First-principles data

According to r2SCAN meta-GGA, cubic Ba2MgO6Te (space group Fm-3m, #225) has a mean specific surface energy of the Wulff polyhedron of 1.25 J/m², a flatness of the Wulff construction of 1, an elongation of the Wulff polyhedron of 1, a sphericity of the Wulff shape of 0.97 and a formation energy E_f of 5 nm NPs of -2.390 eV per atom.
When Ba2BrP (R-3m) is measured, the density is 4.33 g/cm³ (anti-α-NaFeO2 type). At the r²SCAN+rVV10 level, rhombohedral Ba2BrP (space group R-3m, #166) shows a ρ of 4.35 g cm⁻³, an energy relative to competing phases of -63 meV per atom and an energy of cohesion of 4.22 eV per atom.
At the PBE (216 sites) level, ClV⁺ in strained 3C-SiC (side: Sn and Ge, back: Sn, ε = (−0.8, +2, 0)%) shows a D value of 951.4 MHz, a zero-field splitting parameter E of 38.0 MHz, a ¹³C isotropic hyperfine constant a at the C1 site of 94.0 MHz and an electron–nuclear dipolar coupling b for the ¹³C nucleus at C1 of 18.8 MHz.
At the r²SCAN+rVV10 level, cubic Li3NaO12Ta4 (space group Im-3, #204) shows a formation energy from the elements of -3.0 eV per atom.
At the HSE06 hybrid DFT level, monoclinic cesium metagermanate (Cs2GeO3) (space group C2/m, #12) shows a calculated energy gap of 5.2 eV.
Experiment gives MgAg (Pm-3m) at ambient pressure a volume of 18.00 Å³/atom (diffraction). According to r2SCAN meta-GGA, B2 MgAg (space group Pm-3m) (at 5 GPa) has a mean atomic volume of 17 Å³ per atom.
At the r²SCAN+U level, Rb2VCl4 (space group I4/mmm) shows a ρ of 2.98 g cm⁻³ and an energy relative to competing phases of 8 meV per atom.
According to r²SCAN+rVV10, cadmium tin phosphide chalcopyrite has a mean atomic volume of 25 Å³ per atom.
At the DFT (PBE) level, the (11-20) surface of CaEu (space group P-6m2) (9.7 Å film) shows a mean NN distance of 3.862 Å, a vertical distance between the film's topmost and bottommost nuclei of 8.104 Å and a shortest nearest-neighbor distance of 3.843 Å.
According to r²SCAN+rVV10, averaged at 300 K, trigonal As2Cd2Mg (space group P-3m1, #164) has a mean hole effective mass m_h* of 0.53 m₀.
At the HSE06@PBE level, monoclinic Al4AsPSb2 (space group Pm, #6) (at 1.5 gigapascals) shows a calculated energy gap of 1.3 eV.
At the r²SCAN+rVV10 level, tetragonal CsPd5S2Sn (space group P4/mmm, #123) shows a magnetization M of 0.0 μB/atom.